Computed values

## α-molybdenum diboride
LDA results
mean atomic volume: 8 Å³ per atom
expt.: volume = 8.14 Å³/atom (diffraction)

## trigonal PbRu2O6 (#162)
r²SCAN results
mean atomic volume: 14 Å³ per atom